With self-consistent phonons (a learned potential corrected by r2SCAN+rVV10, on DFT's structure as the potential relaxed it when warm), we obtain for SrSnS3 in Pnma, orthorhombic (temperature: 300) a vibrational entropy at 300 K from SCPH with an r2SCAN-corrected machine-learning potential of 157.5 J/(mol K) and an onset temperature of phonon stability (SCPH, ML potential corrected to r²SCAN) of 0.0 K.
With PET-OMAD, quasi-harmonic to first order, at constant pressure (on a structure that the potential relaxed and DFT didn't), we obtain for TaSbO4F2 in Ima2, orthorhombic a Cp at 300 K (MLIP) of 154.4 J/(mol K).
In experiments on Cu0.75Au0.25 (Pm-3m) at ambient pressure, the heat capacity is 24.5 J/(mol K) (298.15 K, isothermal calorimetry) and the standard entropy is 37.15 J/(mol K) (S(298.15 K) - S(0) from isothermal calorimetry). In experiments on AuCu3 (AuCu3 I, ordered, Pm-3m) at ambient pressure, the linear thermal expansion coefficient is 15.9 10⁻⁶/K (293 K). Calculations on L12 AuCu3 in Pm-3m, cubic (at 8 GPa) with PET-OMAD-S (machine-learned potential) yield a lowest optical-branch frequency at the BZ center (negative for an imaginary mode) of 132.9 cm⁻¹, a direction-averaged CLTE at 300 K of 12.35 ×10⁻⁶ K⁻¹, a mode-averaged Grüneisen parameter at T = 300 K of 2.323, a heat capacity at constant pressure (300 K) of 96.84 J/(mol K) and a S(298.15 K) of 135.16 J/(mol K).
Calculations on CsHoF4 in C2/m with r2SCAN+rVV10, harmonic yield an upper-to-lower edge frequency ratio of the lowest phonon band gap (r2SCAN, 1 if no gap) of 1.02, a r2SCAN ZPE of 39.2 meV per atom and a vibrational entropy S_vib at 298 K (r2SCAN) of 193.8 J/(mol K).